Within r2SCAN+rVV10, Sr3Ge2N2 in P2_1/m, no. 11 is found to have a density of 4.69 g/cm³, an energy above competing phases of -7 meV/atom, a cohesive energy of 4.22 eV/atom and a states at Fermi level of 0.15 per eV per atom. MgIn5S8 in F-43m, no. 216 was studied in DFT-r2SCAN, where its shear modulus equals 17 GPa and its Young's modulus equals 48 GPa. Within DFT-r2SCAN, FeSc2S4 in Fd-3m, no. 227 is found to have a volume of 20.7 Å³/atom. When it is measured, the volume is 20.82 Å³/atom (diffraction). Within DFT-r2SCAN, Pd3Au2Al4 in C2/m is found to have a reflectance (450 nm) of 47 %, a reflectance (550 nm) of 42 %, a reflectance (633 nm) of 55 % and a reflectance (650 nm) of 62 %. Within r2SCAN+rVV10 and r2SCAN, silicon monotelluride (SiTe) in C2, no. 5 is found to have an elastic constant (C44) of 2.8 GPa, an elastic constant (C55) of 14.1 GPa, an elastic constant (C66) of 4.3 GPa, an elastic constant (C15) of -3.2 GPa, an elastic constant (C25) of 1.1 GPa and an elastic constant (C35) of 1.0 GPa. Within DFT-r2SCAN, Hf6RuIr5 in P2/m is found to have a field gradient Vzz (Ru) of 5.19 ×10²¹ V/m², a field gradient's asymmetry (Ru) of 0.46, a quadrupole coupling size (Ru) of 57.7 MHz and a highest NQR line (Ru) of 16.7 MHz. Within r2SCAN with spin-orbit coupling, self-consistent, Fe2MnGa in I4/mmm, no. 139 is found to have a self-consistent anisotropy constant K in r2SCAN of 0.47 MJ/m³ and a self-consistent anisotropy energy per magnetic atom in r2SCAN of 0.052 meV. the a-SiO2/4H-SiC interface was studied in dielectric-dependent PBE0 (remark: a learned potential made the glass), where its theoretical insulator gap equals 9.83 eV. Within DFT-r2SCAN, ZrAu6Zn5 in Cmmm is found to have a colour CIELAB (L*) of 85, a colour CIELAB (a*) of 1, a colour CIELAB (b*) of -2 and a colour CIELAB (C*) of 2. Ti4C3S in P6_3/mmc, no. 194 was studied in DFT-r2SCAN, where its permittivity at 633 nm (ε1) equals 1.4 and its permittivity at 633 nm (ε2) equals 15. Within r2SCAN with HSE06 band edges, In on Cd's site in CdSiP2 in I-42d is found to have a transition level above valence band (+1/0) of 1.98 eV and a transition level below conduction band (+1/0) of 0.03 eV. TlPbNpCl6 in P-31c, no. 163 was studied in r2SCAN+rVV10 shifted to the HSE06 gap, where its refractive index at 589 nm (across c) equals 1.86 and its refractive index at 589 nm (along c) equals 1.80. Gd7ScMo6O30 in R-3 was studied in r2SCAN+U, where its theoretical band gap equals 2.66 eV. ilvaite (CaFe3Si2O8(OH)) in Pnma, no. 62 was studied in DFT-HSE06, where its sizes of the largest moments within atomic spheres (Fe) equals 3.79 μB and its sizes of the largest moments within atomic spheres (O) equals 0.11 μB. Within DFT-r2SCAN, amorphous Al2O3-HfO2-Nb2O5 (38.7 mol% HfO2 and 15.3 mol% Nb2O5, balance Al2O3) (remark: a learned potential made the glass) is found to have a static dielectric constant of 13.691. Holes in silver tetrachloroaurate (AgAuCl4) in C2/c, no. 15 was studied in HSE06+SOC, where its highest power factor over relaxation time (300 K) equals 13 ×10¹⁰ W/(m K² s).